First-principles data

TaNi2Ir (P4/mmm) / r2SCAN / energy above hull (E_hull) 27 meV atom⁻¹ / energy of cohesion 6.57 eV/atom / Fermi-level density of states 0.21 per eV per atom / γ_band 1.96 mJ/(mol K²) / volumetric mass density 15.6 g/cm³ / formation energy per atom including spin-orbit coupling -0.473 eV/atom
orthorhombic Gd₂W₃O₁₂ (No. 60) / r2SCAN / Cv(50 K) 104 J/(mol K) / Cv(100 K) 187 J/(mol K) / Cv(200 K) 277 J/(mol K) / Cv(298 K) 323 J/(mol K) / Cv(600 K) 386 J/(mol K) / Cv(1000 K) 408 J/(mol K)
Hg3ZnS4 (P-43m) / r²SCAN+rVV10 / Cv(50 K) 79.2 J/(mol K) / Cv(100 K) 124.8 J/(mol K) / Cv(200 K) 171.2 J/(mol K) / Cv(298 K) 185.6 J/(mol K) / Cv(600 K) 196.0 J/(mol K) / Cv(1000 K) 198.4 J/(mol K)
orthorhombic Au₂Cd (No. 71) / PBEsol / lowest Γ-point phonon frequency excluding acoustic modes (imaginary reported as negative) 67.11 cm-1 / mean linear expansion coefficient α at 300 K 19.09 ppm/K / average Grüneisen parameter at 300 K 3.338 / Cp (300 K) 78.42 J/(mol K) / third-law entropy at 298.15 K 147.60 J/(mol K)
C16 Zr₂Ni (No. 140) / r2SCAN / Cv(50 K) 24.0 J/(mol K) / Cv(100 K) 52.8 J/(mol K) / Cv(200 K) 68.1 J/(mol K) / Cv(298 K) 71.7 J/(mol K) / Cv(600 K) 74.1 J/(mol K) / Cv(1000 K) 74.4 J/(mol K)
hexagonal V₃₆Rh₁₇SiC₁₈ (No. 187), element: Si / a learned potential, harmonic, on a structure that the potential relaxed and DFT didn't / first phononic band gap edge ratio from a machine-learned interatomic potential (upper/lower, 1 when there is no gap) 1.03 / vibrational zero-point energy calculated with a machine learning force field 65.0 meV atom⁻¹ / vibrational entropy at 298 K from a machine-learning potential 1447 J/(mol K) / MLIP-predicted mean silicon phonon frequency 200 cm-1 / rms displacement of Si along one axis at 298 K from a machine-learned potential 0.129 angstrom
tetragonal BaRhPdSb₂ (No. 129) / r2SCAN / energy above hull (E_hull) 32 meV atom⁻¹ / energy of cohesion 4.15 eV/atom / Fermi-level density of states 0.63 per eV per atom / γ_band 7.45 mJ/(mol K²) / volumetric mass density 8.16 g/cm³ / formation energy per atom including spin-orbit coupling -0.807 eV/atom
amorphous zirconium lanthanum oxynitride (Zr₀.₉La₀.₁O₀.₉₉₅N₀.₆₃₆) / r²SCAN+rVV10 (remark: a learned potential made the glass) / vibrational entropy at 300 K 2.38 k_B per atom / zero-point energy 66.4 meV atom⁻¹
monoclinic Y₇Sc₄AlN₁₂ (No. 6) / r²SCAN, harmonic, at constant volume / harmonic heat capacity CV at 298 K (r2SCAN) 478 J/(mol K)
orthorhombic CuAg₁₄Au (No. 38) / r2SCAN / energy above hull (E_hull) 28 meV atom⁻¹ / energy of cohesion 2.96 eV/atom / Fermi-level density of states 0.23 per eV per atom / γ_band 8.6 mJ/(mol K²) / volumetric mass density 10.83 g/cm³ / formation energy per atom including spin-orbit coupling 0.011 eV/atom
hexagonal Ca₃IrGa₃Ge₂ (No. 189) / r2SCAN / energy above hull (E_hull) 48 meV atom⁻¹ / energy of cohesion 3.94 eV/atom / Fermi-level density of states 0.64 per eV per atom / γ_band 13.50 mJ/(mol K²) / volumetric mass density 6.15 g/cm³ / formation energy per atom including spin-orbit coupling -0.646 eV/atom
monoclinic ZrTa₂VSi₂ (No. 8) / PBEsol+DMFT / linear specific heat coefficient γ 13.116 mJ/(mol K²)
orthorhombic WRuCoCu (No. 47) / PBEsol+DMFT / linear specific heat coefficient γ 3.040 mJ/(mol K²)
Sr2Pd3Bi3 (Immm) / r²SCAN+rVV10 / energy above hull (E_hull) 50 meV atom⁻¹ / energy of cohesion 3.77 eV/atom / Fermi-level density of states 0.30 per eV per atom / γ_band 5.68 mJ/(mol K²) / volumetric mass density 8.74 g/cm³ / formation energy per atom including spin-orbit coupling -0.625 eV/atom
orthorhombic Zr₂SnGeO₈ (No. 65) / PBEsol / lowest Γ-point phonon frequency excluding acoustic modes (imaginary reported as negative) 89.92 cm-1 / ⟨ε∞⟩ 4.833 / mean linear expansion coefficient α at 300 K 3.686 ppm/K / average Grüneisen parameter at 300 K 0.844 / Cp (300 K) 228.4 J/(mol K) / third-law entropy at 298.15 K 212.9 J/(mol K)
Sc5Pd2Au (I4/mcm) / r2SCAN / energy above hull (E_hull) 58 meV atom⁻¹ / energy of cohesion 4.66 eV/atom / Fermi-level density of states 0.82 per eV per atom / γ_band 15.52 mJ/(mol K²) / volumetric mass density 6.51 g/cm³ / formation energy per atom including spin-orbit coupling -0.699 eV/atom
monoclinic Ga₂TeSeS (No. 9) / r²SCAN+rVV10 / vibrational entropy at 50 K 26.0 J/(mol K) / vibrational entropy at 100 K 68.5 J/(mol K) / vibrational entropy at 200 K 134.5 J/(mol K) / vibrational entropy at 298 K 179.0 J/(mol K) / vibrational entropy at 600 K 263.0 J/(mol K) / vibrational entropy at 1000 K 326.0 J/(mol K)
rhombohedral Ti₆GaO (No. 148) / PBEsol+DMFT / linear specific heat coefficient γ 21.016 mJ/(mol K²)
tetragonal Cr₂NiB₂ (No. 127) / r2SCAN / energy above hull (E_hull) 17 meV atom⁻¹ / energy of cohesion 5.14 eV/atom / Fermi-level density of states 0.69 per eV per atom / γ_band 8.10 mJ/(mol K²) / volumetric mass density 6.82 g/cm³
Ba2SiTe2Se2 (P21/m) / r²SCAN+rVV10 / Cv(50 K) 88.2 J/(mol K) / Cv(100 K) 130.2 J/(mol K) / Cv(200 K) 156.8 J/(mol K) / Cv(298 K) 165.2 J/(mol K) / Cv(600 K) 172.2 J/(mol K) / Cv(1000 K) 173.6 J/(mol K)
Ti4MnBi2 (I4/mcm) / r²SCAN+DMFT at 600 K with a fixed double counting, paramagnetic / charge gap of the paramagnetic DMFT solution 0.0 eV / effective mass enhancement from dynamical mean-field theory 1.33 / DMFT Sommerfeld coefficient per mole of formula units 27.6 mJ/(mol K²); vs experiment: band gap = 0 eV (a metal, no gap), Sommerfeld coefficient = 56.98 mJ/(mol K²) (above the magnetic order at 1.9 K, from 10 to 18 K, from the heat capacity, on a single crystal)
cubic Ru₂NbAl (No. 225) / r2SCAN / energy above hull (E_hull) 0.0 meV atom⁻¹ / energy of cohesion 6.40 eV/atom / Fermi-level density of states 0.04 per eV per atom / γ_band 0.32 mJ/(mol K²) / volumetric mass density 9.18 g/cm³
hexagonal FePdS₂ (No. 187), at a pressure of 4 GPa / PBEsol+DMFT / linear specific heat coefficient γ 11.148 mJ/(mol K²)
non-crystalline Zn-Ge-Sn-O (cation ratio Zn:Ge:Sn = 46:29:25) / r²SCAN+rVV10 (remark: a learned potential made the glass) / vibrational entropy at 300 K 2.49 k_B per atom / zero-point energy 68.2 meV atom⁻¹
La3ThSi8 (P6/mmm) / r²SCAN, harmonic / ratio of the frequencies just above and just below the lowest phonon gap in r2SCAN (1 for a gapless spectrum) 1 / E_ZPE (r2SCAN) 36.3 meV atom⁻¹ / vibrational contribution to the entropy at 298 K using the r²SCAN functional 378 J/(mol K)
monoclinic Mg₇Rh₃ (No. 12) / r2SCAN / energy above hull (E_hull) 52 meV atom⁻¹ / energy of cohesion 3.17 eV/atom / Fermi-level density of states 0.46 per eV per atom / γ_band 10.8 mJ/(mol K²) / volumetric mass density 4.66 g/cm³
orthorhombic AgSb₅ (No. 65) / r²SCAN+rVV10 / energy above hull (E_hull) 103 meV atom⁻¹ / energy of cohesion 2.75 eV/atom / Fermi-level density of states 0.37 per eV per atom / γ_band 5.22 mJ/(mol K²) / volumetric mass density 7.26 g/cm³ / formation energy per atom including spin-orbit coupling 0.105 eV/atom
hexagonal Co₄RhNi (No. 187) / PBEsol+DMFT / linear specific heat coefficient γ 88.44 mJ/(mol K²)
trigonal Ta₂MoSe₄S₂ (No. 156) / r²SCAN+rVV10 / energy above hull (E_hull) 74 meV atom⁻¹ / energy of cohesion 5.30 eV/atom / Fermi-level density of states 0.28 per eV per atom / γ_band 5.85 mJ/(mol K²) / volumetric mass density 7.20 g/cm³ / formation energy per atom including spin-orbit coupling -0.896 eV/atom
V2O3 (C2/m), (100) surface, 9.9 Å film / PBEsol+DMFT / linear specific heat coefficient γ 8.775 mJ/(mol K²)
cubic Ir₂BeGa (No. 225), element: Be / r²SCAN, harmonic / ratio of the frequencies just above and just below the lowest phonon gap in r2SCAN (1 for a gapless spectrum) 1.25 / E_ZPE (r2SCAN) 38.8 meV atom⁻¹ / vibrational contribution to the entropy at 298 K using the r²SCAN functional 116.8 J/(mol K) / centroid of the Be-projected phonon DOS calculated with r2SCAN 345 cm-1 / mean force constant of Be (r2SCAN) 64 N/m / square root of the one-axis MSD of beryllium atoms at 0 K calculated with the r²SCAN functional 0.0744 angstrom
hexagonal Y₆Ga₂Al (No. 189) / r2SCAN / energy above hull (E_hull) 42 meV atom⁻¹ / energy of cohesion 4.22 eV/atom / Fermi-level density of states 0.57 per eV per atom / γ_band 12.15 mJ/(mol K²) / volumetric mass density 4.76 g/cm³